First-principles data

With r²SCAN, we obtain for CdCuAgSiS4 (I-4, no. 82) a heat capacity at constant volume (50 K) of 60.0 J/(mol K), a heat capacity at constant volume (100 K) of 107.2 J/(mol K), a heat capacity at constant volume (200 K) of 158.4 J/(mol K), a heat capacity at constant volume (298 K) of 177.6 J/(mol K), a heat capacity at constant volume (600 K) of 193.6 J/(mol K) and a heat capacity at constant volume (1000 K) of 197.6 J/(mol K).
With r²SCAN, we obtain for SnZnAg6 (P-1, no. 2) an energy above the convex hull of 79 meV per atom, a cohesive energy of the solid of 2.68 eV/atom, a density of states at the Fermi level of 0.25 per eV per atom, a bare electronic specific heat coefficient γ of 4.72 mJ/(mol K²), a ρ of 9.38 g/cm3 and a formation enthalpy with spin-orbit coupling of 0.066 eV/atom.
Calculations on CoNi2Te2 (Ibam) with PBEsol+DMFT yield an electronic heat capacity coefficient of 8.815 mJ/(mol K²).
Calculations on Bi3Se4 (R-3m, no. 166) with r2SCAN+rVV10, harmonic, at constant volume yield a molar heat capacity at constant volume at 298 K (harmonic, r²SCAN) of 171.5 J/(mol K).
With r²SCAN, we obtain for AuCuS4 (P2/c, no. 13) a vibrational entropy at 50 K of 19.8 J/(mol K), a vibrational entropy at 100 K of 59.4 J/(mol K), a vibrational entropy at 200 K of 128.4 J/(mol K), a vibrational entropy at 298 K of 179.4 J/(mol K), a vibrational entropy at 600 K of 277.8 J/(mol K) and a vibrational entropy at 1000 K of 352.8 J/(mol K).
Calculations on Ca4GeN4 (P21/c, no. 14) with r²SCAN yield a heat capacity at constant volume (50 K) of 22.5 J/(mol K), a heat capacity at constant volume (100 K) of 75.6 J/(mol K), a heat capacity at constant volume (200 K) of 147.6 J/(mol K), a heat capacity at constant volume (298 K) of 180.9 J/(mol K), a heat capacity at constant volume (600 K) of 211.5 J/(mol K) and a heat capacity at constant volume (1000 K) of 219.6 J/(mol K).
Calculations on GaZn5Ba6 (Cmmm, no. 65) with r²SCAN yield an energy above the convex hull of 43 meV per atom, a cohesive energy of the solid of 2.07 eV/atom, a density of states at the Fermi level of 0.65 per eV per atom, a bare electronic specific heat coefficient γ of 18.2 mJ/(mol K²) and a ρ of 4.98 g/cm3.
Calculations on Ca2MgPt4Al3 (P-4m2) with r²SCAN yield an energy above the convex hull of 16 meV per atom, a cohesive energy of the solid of 4.98 eV/atom, a density of states at the Fermi level of 0.39 per eV per atom, a bare electronic specific heat coefficient γ of 9.2 mJ/(mol K²), a ρ of 8.51 g/cm3 and a formation enthalpy with spin-orbit coupling of -1.018 eV/atom.
With r2SCAN+U, we obtain for RuNiSr4O8 (Cmmm, no. 65) an energy above the convex hull of 0.0 meV per atom, a density of states at the Fermi level of 0.08 per eV per atom, a bare electronic specific heat coefficient γ of 2.7 mJ/(mol K²) and a ρ of 5.63 g/cm3.
With r2SCAN+rVV10, harmonic, at constant volume, we obtain for VBi2KO6 (Cc, no. 9) a molar heat capacity at constant volume at 298 K (harmonic, r²SCAN) of 201 J/(mol K).
With r2SCAN+rVV10, we obtain for PtSe2 (R-3m) a heat capacity at constant volume (50 K) of 19.8 J/(mol K), a heat capacity at constant volume (100 K) of 46.8 J/(mol K), a heat capacity at constant volume (200 K) of 65.7 J/(mol K), a heat capacity at constant volume (298 K) of 70.5 J/(mol K), a heat capacity at constant volume (600 K) of 73.8 J/(mol K) and a heat capacity at constant volume (1000 K) of 74.4 J/(mol K).
With r²SCAN, we obtain for La3Sn (I4/mmm) an energy above the convex hull of 39 meV per atom, a cohesive energy of the solid of 4.28 eV/atom, a density of states at the Fermi level of 1.06 per eV per atom, a bare electronic specific heat coefficient γ of 9.96 mJ/(mol K²), a ρ of 6.91 g/cm3 and a formation enthalpy with spin-orbit coupling of -0.516 eV/atom.
Calculations on RuCr2Sr6O12 (C2/m, no. 12) with r²SCAN yield an energy above the convex hull of 3 meV per atom, a cohesive energy of the solid of 5.45 eV/atom, a density of states at the Fermi level of 0.17 per eV per atom, a bare electronic specific heat coefficient γ of 8.2 mJ/(mol K²) and a ρ of 5.54 g/cm3.
With r²SCAN, we obtain for Nb5ZnB2 (I4/mcm) an energy above the convex hull of 81 meV per atom, a cohesive energy of the solid of 6.16 eV/atom, a density of states at the Fermi level of 0.57 per eV per atom, a bare electronic specific heat coefficient γ of 10.80 mJ/(mol K²) and a ρ of 7.94 g/cm3.
Calculations on Fe9WVTi (R3m, no. 160) with PBEsol+DMFT yield an electronic heat capacity coefficient of 100.33 mJ/(mol K²).
Calculations on SnLa4GeN (Cmcm, no. 63) with r²SCAN yield an energy above the convex hull of 66 meV per atom, a cohesive energy of the solid of 4.99 eV/atom, a density of states at the Fermi level of 0.50 per eV per atom, a bare electronic specific heat coefficient γ of 8.26 mJ/(mol K²), a ρ of 6.18 g/cm3 and a formation enthalpy with spin-orbit coupling of -1.046 eV/atom.
Calculations on PtSbAs (P21/c) with r²SCAN yield an energy above the convex hull of 42 meV per atom, a cohesive energy of the solid of 4.22 eV/atom, a density of states at the Fermi level of 0.14 per eV per atom, a bare electronic specific heat coefficient γ of 0.96 mJ/(mol K²), a ρ of 10.23 g/cm3 and a formation enthalpy with spin-orbit coupling of -0.511 eV/atom.
With PBEsol+DMFT, we obtain for Fe5Mn2Ti (I4/mmm, no. 139) (pressurized to 10 GPa) an electronic heat capacity coefficient of 54.840 mJ/(mol K²).
With PBEsol+DMFT, we obtain for Ru5Cr (Cmmm, no. 65) an electronic heat capacity coefficient of 22.452 mJ/(mol K²).
With PBEsol+DMFT, we obtain for Hf3TiGe2 (Fmm2) an electronic heat capacity coefficient of 7.542 mJ/(mol K²).
With r2SCAN+rVV10, we obtain for Ag2BaSbAs (P4/nmm, no. 129) an energy above the convex hull of 21 meV per atom, a cohesive energy of the solid of 3.46 eV/atom, a density of states at the Fermi level of 0.41 per eV per atom, a bare electronic specific heat coefficient γ of 4.80 mJ/(mol K²), a ρ of 7.32 g/cm3 and a formation enthalpy with spin-orbit coupling of -0.573 eV/atom.
Calculations on Hf3UNa4S8 (R-3m, no. 166) with r²SCAN yield an energy above the convex hull of 45 meV per atom, a cohesive energy of the solid of 4.96 eV/atom, a density of states at the Fermi level of 0.24 per eV per atom, a bare electronic specific heat coefficient γ of 9.1 mJ/(mol K²), a ρ of 5.74 g/cm3 and a formation enthalpy with spin-orbit coupling of -1.672 eV/atom.
Calculations on MnCO3 (P2/c) with r2SCAN+U yield a heat capacity at constant volume (50 K) of 13.5 J/(mol K), a heat capacity at constant volume (100 K) of 38.5 J/(mol K), a heat capacity at constant volume (200 K) of 64.5 J/(mol K), a heat capacity at constant volume (298 K) of 79.0 J/(mol K), a heat capacity at constant volume (600 K) of 103.5 J/(mol K) and a heat capacity at constant volume (1000 K) of 115.0 J/(mol K). When MnCO3 (R-3c) is measured, the heat capacity is 81.5 J/(mol K) (298.15 K, evaluated table of thermochemical data).
With r2SCAN, harmonic, at constant volume, we obtain for MnNi3Ge2 (P63/mmc) a molar heat capacity at constant volume at 298 K (harmonic, r²SCAN) of 140.4 J/(mol K).